As measured, ZnTe (F-43m) has a Young's modulus of 61 GPa (literature aggregate value). As measured, unstrained ZnTe (F-43m) has a shear modulus of 23.5 GPa and a Poisson's ratio of 0.3 (isotropic average of measured elastic constants). As measured, unstrained ZnTe (zincblende, F-43m) has a hole mass of 0.6 m_e.
Task: estimate the GGA-PBEsol result for ZnTe (zinc telluride) (ε_biax = -1% in the (001) plane).
Answer: hole effective mass (harmonic mean over directions) 0.185 m0, G_VRH 24.18 GPa, Young's modulus (Voigt–Reuss–Hill average) 63.13 GPa, E(ε) − E(0) 1.653 meV/atom and Poisson's ratio ν_H in the Hill approximation 0.306

Task: estimate the r2SCAN+rVV10 result for calcite (calcium carbonate) (under an applied pressure of 10 GPa).
Answer: hole effective mass (harmonic mean over directions) 2.403 m0

Task: estimate the GGA-PBE result for B2NP (P-4m2).
Answer: hole effective mass (harmonic mean over directions) 0.283 m0

Task: estimate the rSCAN result for Na4Br3Cl (Pm-3m).
Answer: hole effective mass (harmonic mean over directions) 1.096 m0 and energy relative to the composition-weighted average of NaCl and NaBr in their Fm-3m forms 9.070 meV/atom

Task: estimate the GLLB-SC result for CdHgZnTe3 (Cm).
Answer: hole effective mass (harmonic mean over directions) 0.103 m0

Q: What does GGA-PBEsol give for SiO2 (silica) (Fddd) (+2.4% uniaxial deformation along [001])?
A: The hole effective mass (harmonic mean over directions) is 1.984 m0, the E(ε) − E(0) is 2.228 meV/atom and the uniaxial stress (+ tensile, − compressive) is 2.308 GPa.

Experiment gives ZnSe (zincblende, F-43m) a hole mass of 0.6 m_e (300 K).
Task: estimate the GGA-PBEsol result for wurtzite zinc selenide (P63mc).
Answer: hole effective mass (harmonic mean over directions) 0.258 m0

Task: estimate the GGA-PBEsol result for ordered CdS0.5Se0.5 (P-4m2) (-1% uniaxial deformation along [001]).
Answer: hole effective mass (harmonic mean over directions) 0.193 m0, E(ε) − E(0) 0.262 meV/atom and uniaxial stress (+ tensile, − compressive) -0.258 GPa

Q: What does MS2 give for GeTiO3 (R-3) (ε_biax = -2% in the (0001) plane)?
A: The hole effective mass (harmonic mean over directions) is 0.576 m0.

Task: estimate the GGA-PBE result for CuBiS2 (Pnma) (+1.2% biaxial strain in the (001) plane).
Answer: hole effective mass (harmonic mean over directions) 2.721 m0 and E(ε) − E(0) 0.782 meV/atom

As measured, unstrained SiC (3C, F-43m) has a hole mass of 0.45 m_e.
Task: estimate the WC result for 3C-silicon carbide (-1% uniaxial deformation along [110]).
Answer: hole effective mass (harmonic mean over directions) 0.498 m0

In the lab, unstrained CuI (F-43m) shows a hole mass of 1.4 m_e (from emission band temperature shift, exciton-electron collision emission).
Task: estimate the GLLB-SC result for CuI (copper(I) iodide) (P3m1) (ε_biax = +2% in the (0001) plane).
Answer: hole effective mass (harmonic mean over directions) 0.614 m0